With DFT-LDA, we obtain for the Ir-Rh-Zn-Al compound IrRhZnAl (F-43m) (-2.4% isotropic strain within the (110) plane) (remark: without LO-TO splitting) a top optical phonon of 374 cm⁻¹.
Calculations on BaMgO2 (barium magnesium oxide) (P3121) with r²SCAN (remark: without LO-TO splitting) yield a top optical phonon of 637 cm⁻¹.
With HSE, we obtain for NiHgC6N6 (Fm-3m) (remark: without LO-TO splitting) a top optical phonon of 2377 cm⁻¹.
With PET-OMat-S (machine-learned potential), we obtain for K2Ca2AsP (P-4m2) (remark: without LO-TO splitting) a top optical phonon of 200 cm⁻¹.
Calculations on RhNbO4 (P2/c) with r²SCAN (remark: without LO-TO splitting) yield a top optical phonon of 769 cm⁻¹.
With HISS, we obtain for FeSi (iron silicide) (Pm-3m) (+3% isotropic strain within the (001) plane) (remark: without LO-TO splitting) a top optical phonon of 303 cm⁻¹. When unstrained FeSi (cubic B20, P213) is measured, the highest zone-centre phonon is 454 cm⁻¹ (single crystal, 4 K, far-infrared reflectivity).
With r2SCAN+D3(BJ), we obtain for H5NCl2 (Imm2) (at p = 4 GPa) (remark: without LO-TO splitting) a top optical phonon of 3285 cm⁻¹.
With GGA-PBEsol, we obtain for Sc2InAlN4 (scandium indium aluminum nitride) (R-3m) (-0.75% isotropic strain within the (0001) plane) (remark: without LO-TO splitting) a top optical phonon of 682 cm⁻¹.
Calculations on Ba2SrSeO6 (Fm-3m) with r²SCAN (remark: without LO-TO splitting) yield a top optical phonon of 733 cm⁻¹.
Calculations on SnPbGe2 (tin lead germanide) (Pmc21) (-0.8% isotropic strain within the (001) plane) with r²SCAN (remark: without LO-TO splitting) yield a top optical phonon of 229 cm⁻¹.
Calculations on Cs2U3O8(TeO3)2 (P-1) with r²SCAN (remark: without LO-TO splitting) yield a top optical phonon of 845 cm⁻¹.
With rVV10, we obtain for Hf2ZrS2Se4 (C2/m) (remark: without LO-TO splitting) a top optical phonon of 294 cm⁻¹.
With GGA-PBEsol, we obtain for the Ta-Cr-Rh compound Ta2CrRh9 (P-3m1) (remark: without LO-TO splitting) a top optical phonon of 263 cm⁻¹.
With r²SCAN, we obtain for HgIn4Sb4Se (R3m) (remark: without LO-TO splitting) a top optical phonon of 205 cm⁻¹.
Calculations on K5H4F (R-3m) (under +2.4% shear between [0001] and [11-20]) with r²SCAN (remark: without LO-TO splitting) yield a top optical phonon of 813 cm⁻¹.
Calculations on ZrVSe4 (zirconium vanadium selenide) (P2/m) with rVV10 (remark: without LO-TO splitting) yield a top optical phonon of 251 cm⁻¹.